Simulation summary

Compound & Space group & System & experiment & Method & Remark & Result \\
\hline
La4CoPt & C2/c & - & - & r²SCAN & - & ε$_2$^inter(0.5 eV) 84; ε$_2$^inter(0.75 eV) 45; ε$_2$^inter(1 eV) 30; ε$_2$^inter(1.25 eV) 23; ε$_2$^inter(1.5 eV) 20; ε$_2$^inter(2 eV) 18 \\
MoSi2-type Ti$_2$Zn & - & - & - & derived from the RPA on formation and cohesion (on r²SCAN's orbitals) & - & E$_{form}$(RPA) of the compound, normalized to one Zn atom -0.52 eV \\
HfRuIrIn & F$\bar{4}$3m & - & - & PBEsol + spin-orbit coupling & - & temperature coefficient of resistance (TCR) at room temperature 0.36 % per K; resistivity ρ at T = 77 K 2.3 μΩ cm; 300 K resistivity of a 8 nm line along the most conductive of the three axes 100 μΩ cm; current-weighted MFP at room temperature 66 nm; τ$_{Drude}$ (300 K) 110 fs; electronic contribution to the thermal conductivity at room temperature (Wiedemann–Franz law) 50 W/m-K \\
MgCd2ZnSe4 & I-4 & Cd vacancy, site 2c at 0 0.5 0.25 & - & r²SCAN+rVV10 with HSE06 band edges & - & zero-phonon energy for electron capture at a centre of charge -1 0.94 eV; relaxation energy for electron capture in charge state -1 0.48 eV; mean phonon energy ħω for electron capture at q = -1 20 meV; HR factor S, lower limit (e⁻ capture, charge state -1) 24.5; classical electron capture barrier for charge state -1 0.11 eV; emission peak energy for radiative electron capture in charge state -1 0.46 eV \\
Fe$_8$Ga & I4/mmm & - & - & r²SCAN & - & formation energy -0.04 eV/atom \\
Ba$_2$AgCo$_3$F$_{12}$ & C2/m & - & - & r²SCAN+U & - & E above hull 51 meV per atom; density ρ 5.15 g/cm³ \\
Nd$_3$SbO$_7$ & Cmcm & - & - & r²SCAN & - & mean net atomic charge of Nd from Bader analysis 2.23 e; mean net atomic charge of Sb from Bader analysis 3.05 e; mean net atomic charge of O from Bader analysis -1.39 e \\
cinnabar (HgS) & - & - & band gap = 2.0 eV & evGW0@r²SCAN & - & computed electronic band gap 2.51 eV \\
Sc$_2$S$_{0.75}$Se$_{2.25}$ & Fddd & random solid solution & - & r²SCAN & - & mixing enthalpy 5.0 meV per atom; mixing enthalpy interaction parameter 0.045 eV per shared site; density ρ 4.12 g/cm³; volume expansion relative to Vegard's rule 0.0 % \\
GeBr$_4$ & I$\bar{4}$2m & at 4.5 GPa & - & HSE06+BSE & - & binding energy of the lowest Q = 0 exciton 0.941 eV; lowest bright exciton energy 3.253 eV; refractive index at λ = 589 nm from the Bethe–Salpeter equation 2.219 \\
Np$_3$S$_5$ & Pnma & - & volume = 21.89 Å³/atom (100 K, diffraction) & r²SCAN & - & average volume per atom 22.4 Å^3/atom \\
Bi3AsS6 & Cmc21 & electrons & - & r²SCAN + spin-orbit coupling & The undoped crystal's own electrons and holes change the coefficient by 10 μV/K or more up to 10¹⁸ per cm³ at 900 K, and the second set's often at heavier doping and lower temperature too. Those values hang on the gap, and on giving electrons and holes the same relaxation time. r2SCAN usually makes a gap too narrow. HSE06 gives these bands a gap of 1.38 eV & thermoelectric power at room temperature and a carrier density of 1e+18 cm⁻³ -637 μV/K; thermoelectric power at room temperature and a carrier density of 1e+19 cm⁻³ -438 μV/K; thermoelectric power at room temperature and a carrier density of 1e+20 cm⁻³ -241 μV/K; thermoelectric power at room temperature and a carrier density of 1e+21 cm⁻³ -50 μV/K \\
CuGePSe & R3m & - & - & HSEsol & - & computed electronic band gap 0.00 eV \\
Ba$_2$Po$_3$ & P$\bar{1}$ & - & - & r²SCAN+rVV10 & - & average volume per atom 44.2 Å^3/atom \\
K$_2$CuCl$_2$F$_2$ & Cmce & - & - & r²SCAN+U & - & size of the Cu NMR quadrupolar coupling C$_Q$ 82.5 MHz; position of the highest-frequency peak in the copper NQR spectrum 44.2 MHz; electric field gradient (EFG) V$_{zz}$ at chlorine nuclei 10.5 ×10²¹ V/m²; EFG asymmetry (Cl) 0.15; size of the Cl NMR quadrupolar coupling C$_Q$ 20.7 MHz; position of the highest-frequency peak in the chlorine NQR spectrum 10.4 MHz \\
Mg$_4$Al$_6$O$_{12}$Te & I$\bar{4}$3m & - & - & r²SCAN & - & density ρ 2.93 g/cm³; energy above the lowest-energy combination of other phases 33 meV per atom; cohesive energy 5.85 eV/atom \\
I-42d CuAlSe2(110) on I-42d MgGeP2(110) & - & - & - & r²SCAN+rVV10 with dielectric-dependent hybrid r²SCAN band edges & not checked against measurements & valence band offset of CuAlSe$_2$ with respect to MgGeP$_2$ 0.12 eV; conduction band offset of CuAlSe$_2$ with respect to MgGeP$_2$ 0.41 eV \\
Mg$_2$TeO$_5$ & Cmcm & - & - & GGA-PBEsol & - & electron band mass 0.43 m_0 \\
SrIr$_6$B$_4$ & P6/mmm & - & - & r²SCAN, at 300 K with vibrations & - & equilibrium volume at room temperature (r2SCAN + phonons) 14.48 Å^3/atom \\
θ-Fe$_4$Al$_{13}$ & C2/m & - & - & r²SCAN & - & second-order elastic constant C$_{46}$ 0.2 GPa \\
CaNbRh2 & - & (110) film, about 9 Å thick (on the ordered crystal's own axes), with Sr for the outermost Ca & - & HISS & - & computed electronic band gap 0.00 eV \\
Mo$_2$W$_2$Se$_7$S & Cm & uniaxial strain ε = -1% along [001] & - & r²SCAN+D3(BJ) & - & computed minimum direct band gap 1.239 eV \\
Zr$_3$Bi & I$\bar{4}$ & - & - & r²SCAN & - & Zr 4d orbital occupancy per atom 3.1; barycentre of the filled part of the Zr 4d band referenced to the Fermi energy -1.37 eV; Bi 6s orbital occupancy per atom 1.5; barycentre of the filled part of the Bi 6s band referenced to the Fermi energy -11.81 eV; Bi 6p orbital occupancy per atom 3.6; barycentre of the filled part of the Bi 6p band referenced to the Fermi energy -3.60 eV \\
Sr$_2$Ni$_2$Au & Immm & - & - & r²SCAN & - & μ$_{0M}$ 0.010 T; Fermi-level spin polarization -8 % \\